DFT results

- Ag4Se8Sn3 [R-3m, No. 166], biaxially strained by -0.8% in the (11-20) plane: r2SCAN N(E) within ~0.4 eV of EF 0.251 states/eV per atom, E_strain 0.931 meV/atom, average of the two in-plane principal stresses (tension taken as positive) -0.727 GPa
- CoFeNi2 [P4/mmm, No. 123]: HSE12s N(E) within ~0.4 eV of EF 0.365 states/eV per atom, degree of spin polarisation around EF -46.78 %, maximum site-projected spin moment 3.472 μB
- HfPb2Pt5 [I4/mmm, No. 139]: r2SCAN N(E) within ~0.4 eV of EF 0.446 states/eV per atom, Voigt–Reuss–Hill shear modulus 34.38 GPa, Young's modulus (Voigt–Reuss–Hill average) 96.40 GPa, polycrystalline Poisson's ratio ν (Hill average) 0.402, longitudinal acoustic velocity (polycrystalline average) 3.434 km s⁻¹, polycrystalline transverse sound velocity 1.391 km s⁻¹
- NbNi3Ta [P4mm, No. 99], m/n superlattice, m = 1, n = 1: LDA N(E) within ~0.4 eV of EF 0.613 states/eV per atom
- GeOsSc [P-62m, No. 189], As substituting for Ge (AsGe) (next to 6 Os and 3 Sc), site fraction 1/9: r2SCAN N(E) within ~0.4 eV of EF 0.305 states/eV per atom
- HgP2 [P-3m1, No. 164]: HSE06+D3(BJ) N(E) within ~0.4 eV of EF 0.019 states/eV per atom
- Ag2Au4BaSrZn4 [C2/m, No. 12], at p = 3 GPa: vdW-DF-cx N(E) within ~0.4 eV of EF 0.358 states/eV per atom
- CoFe2NiP4Pd4 [I-42m, No. 121]: r2SCAN N(E) within ~0.4 eV of EF 0.364 states/eV per atom, highest Γ-point phonon frequency of the simulation cell 456.1 cm-1, ΔE_mix vs. P-4m2 FeCoPd2P2 and P-4m2 FeNiPd2P2 -8.816 meV/atom
- Al11Ti5 [P4mm, No. 99], Pb substituting for Al (PbAl) (site 7 of 7), site fraction 1/22: PBEsol N(E) within ~0.4 eV of EF 0.485 states/eV per atom
- ScCo2C [P6222], neutral Co vacancy, 36-atom cell: vdW-DF-cx N(E) within ~0.4 eV of EF 0.793 states/eV per atom
- NbS8WZr2 [P3m1, No. 156]: LDA N(E) within ~0.4 eV of EF 0.331 states/eV per atom
- AgCsF5K [Pmmm, No. 47], m/n superlattice, m = 1, n = 1: PBEsol N(E) within ~0.4 eV of EF 0.434 states/eV per atom
- ordered Ge0.5Si4.5C [Pmm2, No. 25], +1.6% uniaxial deformation along [100]: PBEsol N(E) within ~0.4 eV of EF 0.069 states/eV per atom, E_strain 1.774 meV/atom, uniaxial tensile stress (negative in compression) 2.182 GPa
- LaYAgAl [P4mm]: HSE03 N(E) within ~0.4 eV of EF 0.601 states/eV per atom
- Ge2Si3C2 [Cm], neutral Ge vacancy (site 3 of 4), 42-atom cell: r²SCAN+SOC N(E) within ~0.4 eV of EF 0.202 states/eV per atom
- Mo2Re2S5Te3 [Pm, No. 6], Cl substituting for S (ClS) (site 4 of 5), site fraction 1/10: r2SCAN N(E) within ~0.4 eV of EF 0.346 states/eV per atom
- C3Ti2W2 [C2/m, No. 12]: r2SCAN N(E) within ~0.4 eV of EF 0.330 states/eV per atom
- GaTi2 [I4/mmm, No. 139], Zr substituting for Ti (ZrTi), site fraction 1/18: BEEF-vdW N(E) within ~0.4 eV of EF 0.857 states/eV per atom
- spinel MgO4V2 [Fd-3m, No. 227], [001] axis strained by +1.6%, remaining dimensions unchanged: r2SCAN (remark: not the ground state) N(E) within ~0.4 eV of EF 0.512 states/eV per atom, degree of spin polarisation around EF 99.74 %, maximum site-projected spin moment 1.655 μB, E_strain 1.803 meV/atom, uniaxial tensile stress (negative in compression) 3.353 GPa; vs experimental value: MgO4V2 (Fd-3m): ordered moment = 0.47 μB (for V, the component along c, at a low temperature, by neutron diffraction, on a single crystal)
- AgCu2Ga2 [P4/mbm, No. 127], Zn substituting for Cu (ZnCu), site fraction 1/12: r2SCAN N(E) within ~0.4 eV of EF 0.205 states/eV per atom
- Co6Si4Ti [P-6m2, No. 187]: HSE06 N(E) within ~0.4 eV of EF 0.329 states/eV per atom
- HfInScZn [P4mm, No. 99], Hg substituting for Zn (HgZn), site fraction 1/8: r2SCAN N(E) within ~0.4 eV of EF 0.707 states/eV per atom
- Ag3PdSb4Sr2 [P-4m2, No. 115], neutral Pd vacancy (VPd), simulation box of 40 atoms: PBEsol N(E) within ~0.4 eV of EF 0.379 states/eV per atom
- Nb2NiRu [P4/mmm, No. 123], m/n superlattice, m = 1, n = 1: WC N(E) within ~0.4 eV of EF 0.912 states/eV per atom
- GeMo2Nb4Si3 [Cm, No. 8]: r2SCAN N(E) within ~0.4 eV of EF 0.584 states/eV per atom, total-energy difference E − E(ordered Amm2) 1.389 meV/atom
- Al4AuPt [P4/mmm, No. 123]: optB88-vdW (remark: doubtful) N(E) within ~0.4 eV of EF 0.398 states/eV per atom
- O8Pd4Sr [R-3m, No. 166]: v2-sregTM N(E) within ~0.4 eV of EF 0.778 states/eV per atom
- Al4Cu2NiPt [Imma, No. 74]: LDA N(E) within ~0.4 eV of EF 0.247 states/eV per atom
- 1T-NbS2 [P-3m1], Sb substituting for Nb, 1 in 9: PBEsol N(E) within ~0.4 eV of EF 0.452 states/eV per atom
- Al2Pd [Fm-3m, No. 225], Co substituting for Pd (CoPd), site fraction 1/8: r2SCAN N(E) within ~0.4 eV of EF 0.406 states/eV per atom
- HfZrTi2Ni4Si4 [Cm]: v2-sregTM N(E) within ~0.4 eV of EF 0.640 states/eV per atom
- STe7Ti2W2 [P3m1, No. 156]: HSE06 N(E) within ~0.4 eV of EF 0.145 states/eV per atom